tetragonal Ba2Ag3InSn4 in P-4m2, tetragonal
functional: r2SCAN
cell volume per atom: 27.5 Å³ per atom

orthorhombic Tl2AgBaBr5 in Cmc2_1, orthorhombic
functional: r²SCAN+rVV10
cell volume per atom: 31.9 Å³ per atom

cubic CeHgF6 in Fm-3m, cubic
functional: r2SCAN
cell volume per atom: 22.0 Å³ per atom

tetragonal ScRh2Ni in P4/mmm, tetragonal
functional: PBEsol
cell volume per atom: 13.8 Å³ per atom

orthorhombic ZnGeN2 in Pna21
functional: r2SCAN
cell volume per atom: 11.3 Å³ per atom
expt.: volume = 11.40 Å³/atom (diffraction)

Pd2PtAl3 in P4/mmm
functional: PET-OMat-S (machine-learned potential)
cell volume per atom: 14.6 Å³ per atom

orthorhombic MnFe6Co5 in Cmmm, orthorhombic
functional: r2SCAN
cell volume per atom: 11.6 Å³ per atom

cubic MgPtCuIn in F-43m, cubic
functional: HSE06
cell volume per atom: 16.4 Å³ per atom

ZrTaSi in Fmmm
functional: PBEsol
cell volume per atom: 17.1 Å³ per atom

La4Ni3Rh in Pmm2
functional: r2SCAN
cell volume per atom: 23.0 Å³ per atom

orthorhombic ScPO4 in C222_1, orthorhombic
functional: r2SCAN
cell volume per atom: 21.6 Å³ per atom
expt.: ScPO4 (I41/amd): volume = 10.50 Å³/atom (diffraction)

Ca8As5At in I-4
functional: r²SCAN+rVV10
cell volume per atom: 26.4 Å³ per atom